Compound; Space group; Case; Method; Remark; ω_max(Γ) [cm-1]; lab value
HfTi4Mn; No. 12; (001) biaxial strain, ε = -2.4%; MACE-MPA-0 (machine-learned potential); without LO-TO splitting; 232; -
CrCo2Te4; No. 12; -; PET-OMat-S (machine-learned potential); without LO-TO splitting; 221; -
Nb3CoAl3Si2; No. 189; -; MACE-MPA-0 (machine-learned potential); without LO-TO splitting; 389; -
wurtzite AlN; -; -; optB86b-vdW; without LO-TO splitting; 715; AlN (F-43m): highest zone-centre phonon = 646 cm⁻¹ (film, infrared spectroscopic ellipsometry)
FePtNi10; No. 12; -; SevenNet-0 (machine-learned potential); without LO-TO splitting; 295; -
Mg4RhCu; P4/mmm; -; SevenNet-l3i5 (machine-learned potential); without LO-TO splitting; 317; -
Cd5Ag; No. 123; -; DFT (PBEsol); without LO-TO splitting; 135; -
SnGe4SSe4; No. 160; -3% axial strain in the [0001] direction; DFT (PBEsol); "doubtful: it relaxed to a cell whose proportions differ from the given one's by over 8%; without LO-TO splitting"; 229; -
BaFe2S3; No. 6; -; r2SCAN meta-GGA; without LO-TO splitting; 391; -
Cd5S2Se2Te; No. 44; -; DFT (PBEsol); without LO-TO splitting; 264; -
YAuSSe; No. 35; -; r2SCAN meta-GGA; without LO-TO splitting; 296; -
Li2CrCl4; No. 12; -; r²SCAN+U; without LO-TO splitting; 354; -